Computed values

compound & space group & case & functional & remark & highest-frequency Γ mode without LO–TO splitting [1/cm] & experiment \\
\hline
W3Ta & P42/mmc & - & MACE-MPA-0 (machine-learned potential) & without LO-TO splitting & 177 & - \\
cubic Cs2AgBiBr6 & - & - & r²SCAN+rVV10 & without LO-TO splitting & 182 & highest zone-centre phonon = 177.3 cm⁻¹ (single crystal, multi-wavelength Raman spectroscopy) \\
AlB2-type NbB2 & P6/mmm & +0.5% uniaxial strain along [0001] & MACE-MPA-0 (machine-learned potential) & without LO-TO splitting & 763 & - \\
NH4NaI2 & P-42m & - & r²SCAN+rVV10 & without LO-TO splitting & 3251 & - \\